First-principles data

## rhombohedral MgAlC (space group R-3m)
r²SCAN+rVV10 results
formation energy relative to the convex hull: 84 meV atom⁻¹
E_coh: 4.50 eV/atom
Fermi-level density of states: 0.07 per eV per atom
bare linear specific-heat coefficient γb: 0.51 mJ/(mol K²)
density: 2.57 g/cm^3

## tetragonal Sr2Pd3InGe4 (space group P-4m2)
r²SCAN results
formation energy relative to the convex hull: 34 meV atom⁻¹
E_coh: 4.02 eV/atom
Fermi-level density of states: 0.43 per eV per atom
bare linear specific-heat coefficient γb: 10.2 mJ/(mol K²)
density: 7.22 g/cm^3

## orthorhombic CaVCrB6 (space group Imm2)
PBEsol+DMFT results
Sommerfeld coefficient γ: 10.881 mJ/(mol K²)

## rhombohedral Zr5S8 (space group R-3m)
r²SCAN results
formation energy relative to the convex hull: 0.0 meV atom⁻¹
E_coh: 5.86 eV/atom
Fermi-level density of states: 0.36 per eV per atom
bare linear specific-heat coefficient γb: 10.9 mJ/(mol K²)
density: 4.30 g/cm^3

## Sr4OF6 (space group P42/nmc)
r²SCAN results
vibrational entropy at 50 K: 22 J/(mol K)
vibrational entropy at 100 K: 85 J/(mol K)
vibrational entropy at 200 K: 211 J/(mol K)
vibrational entropy at 298 K: 305 J/(mol K)
vibrational entropy at 600 K: 486 J/(mol K)
vibrational entropy at 1000 K: 624 J/(mol K)

## monoclinic Sc6As5P (space group C2/m)
r²SCAN results
formation energy relative to the convex hull: 3 meV atom⁻¹
E_coh: 5.10 eV/atom
Fermi-level density of states: 0.11 per eV per atom
bare linear specific-heat coefficient γb: 3.0 mJ/(mol K²)
density: 4.62 g/cm^3

## Hf2ZrVN2 (space group Pm), on the lattice of Hf2TiVN2
PBEsol+DMFT results
Sommerfeld coefficient γ: 6.216 mJ/(mol K²)

## tetragonal FeN (space group I4/mmm)
PBEsol+DMFT results
Sommerfeld coefficient γ: 65.76 mJ/(mol K²)

## rhombohedral Ba3Mo2O9 (space group R-3c)
a learned potential, harmonic, on a structure that the potential relaxed and DFT didn't results
edge ratio ν_high/ν_low of the lowest-lying vibrational band gap predicted by an ML potential (1 for a gapless spectrum): 1.11
zero-point vibrational energy (ZPVE) from a machine-learning interatomic potential: 61.2 meV atom⁻¹
vibrational entropy at 298 K by a learned potential: 337 J/(mol K)

## tetragonal ZnRhSi2 (space group P4/nmm), +4.5% uniaxial deformation along [010]
PBEsol+DMFT results
Sommerfeld coefficient γ: 2.672 mJ/(mol K²)

## orthorhombic Ba8IrPt2Au (space group Cmmm)
r²SCAN results
formation energy relative to the convex hull: 3 meV atom⁻¹
E_coh: 3.75 eV/atom
Fermi-level density of states: 0.34 per eV per atom
bare linear specific-heat coefficient γb: 9.7 mJ/(mol K²)
density: 5.88 g/cm^3
ΔHf (incl. SOC): -0.530 eV/atom

## orthorhombic CrUO4 (space group Pbcn)
r²SCAN+U results
constant-volume heat capacity (Cv, 50 K): 15.0 J/(mol K)
constant-volume heat capacity (Cv, 100 K): 43.2 J/(mol K)
constant-volume heat capacity (Cv, 200 K): 90.6 J/(mol K)
constant-volume heat capacity (Cv, 298 K): 115.8 J/(mol K)
constant-volume heat capacity (Cv, 600 K): 139.2 J/(mol K)
constant-volume heat capacity (Cv, 1000 K): 145.8 J/(mol K)

## Zr2ZnSi (space group P21/m)
r²SCAN results
formation energy relative to the convex hull: 38 meV atom⁻¹
E_coh: 5.06 eV/atom
Fermi-level density of states: 0.60 per eV per atom
bare linear specific-heat coefficient γb: 5.60 mJ/(mol K²)
density: 6.22 g/cm^3

## orthorhombic Ca2LaTaN4 (space group Pmn21)
r²SCAN results
vibrational entropy at 50 K: 15.2 J/(mol K)
vibrational entropy at 100 K: 49.6 J/(mol K)
vibrational entropy at 200 K: 119.2 J/(mol K)
vibrational entropy at 298 K: 176.8 J/(mol K)
vibrational entropy at 600 K: 299.2 J/(mol K)
vibrational entropy at 1000 K: 396.8 J/(mol K)

## orthorhombic ScPdSi (space group Pnma)
GGA-PBEsol results
lowest optical phonon frequency at Γ (imaginary shown as negative): 79.28 1/cm
mean linear thermal expansivity at 300 K: 11.43 ppm/°C
Grüneisen parameter at 300 K: 1.952
isobaric heat capacity at 300 K: 70.92 J/(mol K)
entropy at 298.15 K: 87.15 J/(mol K)

## rhombohedral Ca3Lu4O9 (space group R3)
r²SCAN results
vibrational entropy at 50 K: 27 J/(mol K)
vibrational entropy at 100 K: 101 J/(mol K)
vibrational entropy at 200 K: 250 J/(mol K)
vibrational entropy at 298 K: 371 J/(mol K)
vibrational entropy at 600 K: 622 J/(mol K)
vibrational entropy at 1000 K: 819 J/(mol K)

## rock-salt VC (space group Fm-3m)
r²SCAN results
formation energy relative to the convex hull: 72 meV atom⁻¹
E_coh: 6.68 eV/atom
Fermi-level density of states: 0.54 per eV per atom
bare linear specific-heat coefficient γb: 2.52 mJ/(mol K²)
density: 5.87 g/cm^3
measured: cohesive energy = 338 kcal/mol, or 7.33 eV per atom, Sommerfeld coefficient = 3.14 mJ/(mol K²) (nearly stoichiometric composition), density = 5.649 g/cm³ (cubic)

## orthorhombic Ca2GaGe (space group Amm2)
r²SCAN results
formation energy relative to the convex hull: 0.0 meV atom⁻¹
E_coh: 3.42 eV/atom
Fermi-level density of states: 0.26 per eV per atom
bare linear specific-heat coefficient γb: 2.44 mJ/(mol K²)
density: 3.64 g/cm^3

## cubic CaMg2 (space group Fd-3m)
r²SCAN, quasi-harmonic to first order, at constant pressure, with the electrons' part, if any results
r2SCAN isobaric heat capacity at 300 K: 74.1 J/(mol K)
measured: CaMg2 (P63/mmc): heat capacity = 74.94 J/(mol K) (polycrystal, 300 K, differential scanning calorimetry)

## tetragonal La4GaGe2 (space group I-42d)
r²SCAN results
formation energy relative to the convex hull: 54 meV atom⁻¹
E_coh: 4.56 eV/atom
Fermi-level density of states: 1.02 per eV per atom
bare linear specific-heat coefficient γb: 16.80 mJ/(mol K²)
density: 6.18 g/cm^3

## hexagonal Ti3Ir2Ga3 (space group P-62m)
PBEsol+DMFT results
Sommerfeld coefficient γ: 6.608 mJ/(mol K²)

## SrRhCoAs2 (space group I-4m2), (100) surface, 3.9 Å film
PBEsol+DMFT results
Sommerfeld coefficient γ: 33.055 mJ/(mol K²)

## Sn6Se94 glass (at.%)
r²SCAN+rVV10 results
remark: a learned potential made the glass
phonon entropy at 300 K: 5.40 k_B per atom
zero-point vibrational energy: 23.9 meV atom⁻¹

## monoclinic Ag5PSe6 (space group C2/m)
r²SCAN results
formation energy relative to the convex hull: 100 meV atom⁻¹
E_coh: 2.79 eV/atom
Fermi-level density of states: 0.44 per eV per atom
bare linear specific-heat coefficient γb: 12.4 mJ/(mol K²)
density: 7.00 g/cm^3

## Y3ScGe2C (space group Immm)
r²SCAN results
formation energy relative to the convex hull: 33 meV atom⁻¹
E_coh: 5.43 eV/atom
Fermi-level density of states: 0.07 per eV per atom
bare linear specific-heat coefficient γb: 1.12 mJ/(mol K²)
density: 4.99 g/cm^3

## tetragonal CoAl2 (space group I4/mmm)
PBEsol+DMFT results
Sommerfeld coefficient γ: 4.752 mJ/(mol K²)

## GaAl2P2As (space group Imm2)
r²SCAN results
lowest optical phonon frequency at Γ (imaginary shown as negative): 96.24 1/cm
mean linear thermal expansivity at 300 K: 3.870 ppm/°C
Grüneisen parameter at 300 K: 0.589
isobaric heat capacity at 300 K: 128.52 J/(mol K)
entropy at 298.15 K: 146.04 J/(mol K)

## trigonal Rh2CoAl (space group P3m1)
PBEsol+DMFT results
Sommerfeld coefficient γ: 15.340 mJ/(mol K²)

## orthorhombic Ti5MoFe6 (space group Immm)
PBEsol+DMFT results
Sommerfeld coefficient γ: 38.46 mJ/(mol K²)

## tetragonal AgF (space group I4/mmm)
r²SCAN results
formation energy relative to the convex hull: 61 meV atom⁻¹
E_coh: 2.97 eV/atom
Fermi-level density of states: 0.11 per eV per atom
bare linear specific-heat coefficient γb: 0.54 mJ/(mol K²)
density: 6.83 g/cm^3
measured: AgF (Fm-3m): cohesive energy = 571 kJ/mol (heats of formation), density = 7.076 g/cm³ (293 K)

## hexagonal Hf4CuSnC2 (space group P-6m2)
r²SCAN results
formation energy relative to the convex hull: 100 meV atom⁻¹
E_coh: 6.64 eV/atom
Fermi-level density of states: 0.69 per eV per atom
bare linear specific-heat coefficient γb: 13.04 mJ/(mol K²)
density: 11.68 g/cm^3
ΔHf (incl. SOC): -0.661 eV/atom

## monoclinic Ba2Sr3In2 (space group C2/m)
r²SCAN results
formation energy relative to the convex hull: 48 meV atom⁻¹
E_coh: 2.38 eV/atom
Fermi-level density of states: 0.48 per eV per atom
bare linear specific-heat coefficient γb: 7.91 mJ/(mol K²)
density: 4.07 g/cm^3